First-principles data

BaHgO2 (P63/mmc)
functional: PBEsol, harmonic
ratio of upper to lower edge frequency of the lowest phonon band gap (PBEsol, 1 if no gap): 1.8
E_ZPE from PBEsol phonons: 41.8 meV/atom
S_vib (298 K, PBEsol): 138.8 J/(mol K)

TiAl3-type InPd₃ (I4/mmm)
functional: PET-OMAD-S (machine-learned potential)
wavenumber of the lowest-lying optical phonon at the Brillouin zone centre (negative if imaginary): 133.1 cm^-1
linear CTE α_avg (300 K): 14.33 ×10⁻⁶ K⁻¹
mean Gruneisen parameter ⟨γ⟩ (300 K): 2.698
C_P(T = 300 K): 99.56 J/(mol K)
298.15 K entropy: 152.48 J/(mol K)

Cu3Au-type Pd₃Pb
functional: PET-OMAD-S (machine-learned potential)
wavenumber of the lowest-lying optical phonon at the Brillouin zone centre (negative if imaginary): 91.77 cm^-1
linear CTE α_avg (300 K): 15.77 ×10⁻⁶ K⁻¹
mean Gruneisen parameter ⟨γ⟩ (300 K): 2.759
C_P(T = 300 K): 100.84 J/(mol K)
298.15 K entropy: 165.68 J/(mol K)

HoPd5Ge3 (Amm2)
functional: PBEsol, quasi-harmonic to first order, at constant pressure, with the electrons' part, if any
isobaric heat capacity C_p at 300 K (PBEsol): 225.9 J/(mol K)

Ba2Ga2H9F (R3)
functional: a learned potential, harmonic, on a structure that the potential relaxed and DFT didn't
MLIP ratio of the top to the bottom of the first phonon gap (1 if gapless): 1.48
zero-point energy from a machine-learned potential: 131.0 meV/atom
vibrational entropy at 298 K by a learned potential: 249 J/(mol K)

tetragonal BaMoO₄
functional: PET-OMAD-S (machine-learned potential)
wavenumber of the lowest-lying optical phonon at the Brillouin zone centre (negative if imaginary): 74.23 cm^-1
linear CTE α_avg (300 K): 14.07 ×10⁻⁶ K⁻¹
mean Gruneisen parameter ⟨γ⟩ (300 K): 1.271
C_P(T = 300 K): 119.16 J/(mol K)
298.15 K entropy: 153.54 J/(mol K)
observed: linear thermal expansion coefficient 8.53 10⁻⁶/K (powder, 298 to 1273 K, high-temperature X-ray diffraction), heat capacity 114.7 J/(mol K) (298 K), standard entropy 149 J/(mol K) (tetragonal)

cubic ZnSe
functional: DFT (PBEsol)
linear CTE α_avg (300 K): 7.155 ×10⁻⁶ K⁻¹
mean Gruneisen parameter ⟨γ⟩ (300 K): 0.799
C_P(T = 300 K): 47.54 J/(mol K)
298.15 K entropy: 72.54 J/(mol K)
observed: linear thermal expansion coefficient 7.6 10⁻⁶/K (zincblende), Grüneisen parameter 0 (zincblende, low-temperature limit, from thermal expansion), heat capacity 49 J/(mol K) (polycrystal, CVD), standard entropy 68.1 J/(mol K) (α, 298.15 K, Knudsen effusion)

tetragonal Ag1 Au1 Li2 O4 (P4₂/mnm), element: Li
functional: PBEsol, harmonic
ratio of upper to lower edge frequency of the lowest phonon band gap (PBEsol, 1 if no gap): 1
E_ZPE from PBEsol phonons: 70.3 meV/atom
S_vib (298 K, PBEsol): 147.2 J/(mol K)
harmonic C_v(298 K) from PBEsol: 148.0 J/(mol K)
phonon band centre of the Li sublattice (DFT-PBEsol): 441 cm^-1
PBEsol rms displacement of Li along one axis at 298 K: 0.110 Å

orthorhombic Al1 Li1 S2 (P2₁2₁2₁), temperature: 300
functional: self-consistent phonons (a learned potential corrected by PBEsol, on DFT's structure as the potential relaxed it when warm)
S_vib(300 K) from SCPH with a PBEsol-corrected MLIP: 96.4 J/(mol K)
lowest dynamically stable temperature from SCPH with a PBEsol-corrected potential: 0.0 K

triclinic F7 Fe4 H1 O1 (P1)
functional: harmonic phonons (r²SCAN+U, with PBEsol+U's Born charges)
high-to-low edge ratio of the lowest vibrational band gap in r2SCAN with a Hubbard U correction (1 if no gap exists): 1.02
phonon zero-point energy E_ZP from r2SCAN with a Hubbard U correction: 70.6 meV/atom
vibrational contribution to the entropy at T = 298 K from r2SCAN with a Hubbard U correction: 286 J/(mol K)
r2SCAN+U harmonic constant-volume heat capacity at 298 K: 263 J/(mol K)

trigonal Ag2 Se1 Te3 (P3̄m1)
functional: PBEsol, harmonic
ratio of upper to lower edge frequency of the lowest phonon band gap (PBEsol, 1 if no gap): 1
E_ZPE from PBEsol phonons: 16.6 meV/atom
S_vib (298 K, PBEsol): 291.6 J/(mol K)

rutile SnO₂ (P4₂/mnm), under an applied pressure of 3 GPa
functional: DFT (PBEsol)
wavenumber of the lowest-lying optical phonon at the Brillouin zone centre (negative if imaginary): 89.42 cm^-1
linear CTE α_avg (300 K): 2.805 ×10⁻⁶ K⁻¹
basal-plane linear expansion coefficient α_⊥ at 300 K: 2.286 ×10⁻⁶ K⁻¹
CTE ∥ c at 300 K: 3.844 ×10⁻⁶ K⁻¹
mean Gruneisen parameter ⟨γ⟩ (300 K): 0.661
C_P(T = 300 K): 56.01 J/(mol K)
observed: SnO2 (P42/mnm) at ambient pressure: linear thermal expansion coefficient 3.4 10⁻⁶/K (300 K, average over axes), Grüneisen parameter 0.88; SnO2 (cassiterite, P42/mnm) at ambient pressure: heat capacity 52.59 J/(mol K) (298 K); SnO2 (rutile, P42/mnm) at ambient pressure: linear thermal expansion coefficient 4 10⁻⁶/K (in the basal plane), linear thermal expansion coefficient 3.7 10⁻⁶/K (along c)

tetragonal Hf1 Os2 Ti1 (P4/mmm)
functional: PBEsol, harmonic
ratio of upper to lower edge frequency of the lowest phonon band gap (PBEsol, 1 if no gap): 1
E_ZPE from PBEsol phonons: 32.7 meV/atom
S_vib (298 K, PBEsol): 126.0 J/(mol K)
harmonic C_v(298 K) from PBEsol: 93.6 J/(mol K)

chalcopyrite AgAlS2 (I-42d)
functional: DFT (PBEsol)
wavenumber of the lowest-lying optical phonon at the Brillouin zone centre (negative if imaginary): 34.83 cm^-1
linear CTE α_avg (300 K): 4.455 ×10⁻⁶ K⁻¹
mean Gruneisen parameter ⟨γ⟩ (300 K): 0.565
C_P(T = 300 K): 87.92 J/(mol K)
298.15 K entropy: 124.68 J/(mol K)

rocksalt NaF (Fm3̄m)
functional: PET-OMAD-S (machine-learned potential)
linear CTE α_avg (300 K): 34.95 ×10⁻⁶ K⁻¹
mean Gruneisen parameter ⟨γ⟩ (300 K): 1.619
C_P(T = 300 K): 47.70 J/(mol K)
298.15 K entropy: 52.38 J/(mol K)
observed: linear thermal expansion coefficient 36 10⁻⁶/K (293 K), Grüneisen parameter 1.57 (298.15 K, thermodynamic), heat capacity 11 cal/(mol K) (298 K), standard entropy 51.2 J/(mol K) (cubic, 298 K)

trigonal As2 Cd2 Sr1 (P3̄m1)
functional: DFT (PBEsol)
298.15 K entropy: 208.00 J/(mol K)

Na2Ag3Sb5Te10 (C2/m), temperature: 600
functional: PET-OMAD, anharmonic (SCPH), on a structure that the potential relaxed and DFT didn't
S_vib (600 K, SCPH, MLIP): 1314 J/(mol K)
minimum T with no imaginary phonon modes (SCPH + MLIP): 0.0 K
anharmonicity measure σ^A at 600 K without zero-point motion (SCPH, machine-learned potential): 0.50

NaScO2 (Fd-3m)
functional: PBEsol, quasi-harmonic to first order, at constant pressure, with the electrons' part, if any
isobaric heat capacity C_p at 300 K (PBEsol): 82.4 J/(mol K)

AuCu3-type LaSn₃
functional: DFT (PBEsol)
linear CTE α_avg (300 K): 16.88 ×10⁻⁶ K⁻¹
mean Gruneisen parameter ⟨γ⟩ (300 K): 2.062
C_P(T = 300 K): 102.84 J/(mol K)
298.15 K entropy: 190.92 J/(mol K)
observed: linear thermal expansion coefficient 18.8 10⁻⁶/K (293 K)

HfSiSe (P4/nmm)
functional: PBEsol, harmonic, at constant volume
harmonic C_v(298 K) from PBEsol: 68.1 J/(mol K)

L12 NbIr₃
functional: DFT (PBEsol)
linear CTE α_avg (300 K): 5.926 ×10⁻⁶ K⁻¹
mean Gruneisen parameter ⟨γ⟩ (300 K): 2.282
C_P(T = 300 K): 97.00 J/(mol K)
298.15 K entropy: 131.48 J/(mol K)

cubic Ge1 Ir1 Li2 (F4̄3m)
functional: PBEsol, harmonic, at constant volume
harmonic C_v(298 K) from PBEsol: 85.2 J/(mol K)

rhombohedral F9 Pb3 Sc1 (R3̄)
functional: a learned potential, harmonic, on a structure that the potential relaxed and DFT didn't
MLIP ratio of the top to the bottom of the first phonon gap (1 if gapless): 1.11
zero-point energy from a machine-learned potential: 38.3 meV/atom
vibrational entropy at 298 K by a learned potential: 426 J/(mol K)

rhombohedral Cd1 Se2 Zn1 (R3m)
functional: DFT (PBEsol)
wavenumber of the lowest-lying optical phonon at the Brillouin zone centre (negative if imaginary): 39.82 cm^-1
linear CTE α_avg (300 K): 6.234 ×10⁻⁶ K⁻¹
mean Gruneisen parameter ⟨γ⟩ (300 K): 0.676
C_P(T = 300 K): 95.92 J/(mol K)
298.15 K entropy: 158.76 J/(mol K)

orthorhombic C2 Os1 Pr1 (Amm2)
functional: PBEsol, quasi-harmonic to first order, at constant pressure
isobaric heat capacity C_p at 300 K (PBEsol): 79.2 J/(mol K)

antifluorite Li₂O
functional: DFT (PBE)
linear CTE α_avg (300 K): 20.92 ×10⁻⁶ K⁻¹
mean Gruneisen parameter ⟨γ⟩ (300 K): 1.397
C_P(T = 300 K): 54.78 J/(mol K)
298.15 K entropy: 38.07 J/(mol K)
observed: linear thermal expansion coefficient 33.6 10⁻⁶/K (300 to 1280 K, mean linear coefficient), heat capacity 54.1 J/(mol K) (298 K), standard entropy 9.056 cal/(mol K) (fluorite, 298 K)

tetragonal Pd2 Si2 Y1 (I4/mmm)
functional: DFT (PBEsol)
wavenumber of the lowest-lying optical phonon at the Brillouin zone centre (negative if imaginary): 109.8 cm^-1
linear CTE α_avg (300 K): 10.55 ×10⁻⁶ K⁻¹
mean Gruneisen parameter ⟨γ⟩ (300 K): 1.960
C_P(T = 300 K): 117.40 J/(mol K)
298.15 K entropy: 152.95 J/(mol K)

orthorhombic Ca1 Rh2 Si4 Sr1 (Amm2), element: Rh
functional: a learned potential, harmonic, at constant volume, on a structure that the potential relaxed and DFT didn't
harmonic heat capacity at 298 K by a learned potential: 180.8 J/(mol K)

alpha-Ti (P6₃/mmc)
functional: DFT (PBEsol)
wavenumber of the lowest-lying optical phonon at the Brillouin zone centre (negative if imaginary): 127.7 cm^-1
linear CTE α_avg (300 K): 7.257 ×10⁻⁶ K⁻¹
mean Gruneisen parameter ⟨γ⟩ (300 K): 1.087
C_P(T = 300 K): 24.31 J/(mol K)
298.15 K entropy: 31.73 J/(mol K)
observed: linear thermal expansion coefficient 8.4 10⁻⁶/K (hcp, 293 to 313 K), Grüneisen parameter 1.18 (at normal volume (V/V0 = 1)), heat capacity 24.9 J/(mol K) (α, 298 K), standard entropy 30.76 J/(mol K) (298 K)

tetragonal Cu1 Na1 Se1 (P4/nmm), element: Cu
functional: r²SCAN, harmonic
first phonon band gap edge ratio from r2SCAN (upper/lower, 1 when there is no gap): 1
zero-point energy (ZPE) calculated with r2SCAN: 23.3 meV/atom
vibrational entropy S_vib at 298 K (r2SCAN): 123.3 J/(mol K)
r2SCAN Cu-projected mean phonon frequency ⟨ω⟩: 81 cm^-1
r²SCAN average force constant of copper: 31 N/m
RMS displacement of Cu along one axis at 0 K (r2SCAN): 0.0649 Å

AlSb (F-43m), at 2 GPa
functional: PET-OMAD-S (machine-learned potential)
linear CTE α_avg (300 K): 1.388 ×10⁻⁶ K⁻¹
mean Gruneisen parameter ⟨γ⟩ (300 K): 0.189
C_P(T = 300 K): 45.14 J/(mol K)
298.15 K entropy: 65.24 J/(mol K)
observed: AlSb (F-43m) at ambient pressure: Grüneisen parameter 0.6 (high-temperature value, thermal expansion), heat capacity 46.4 J/(mol K) (298 K), standard entropy 15.36 cal/(mol K) (298 K); AlSb (zincblende, F-43m) at ambient pressure: linear thermal expansion coefficient 4.88 10⁻⁶/K

tetragonal O7 Sr3 Zr2 (I4/mmm)
functional: PET-MAD corrected by r²SCAN, by thermodynamic integration
melting temperature: 2496 K
heat of fusion by a potential corrected by DFT: 334 kJ/mol
volume change on fusion from a machine-learning potential with DFT corrections: 17.8 %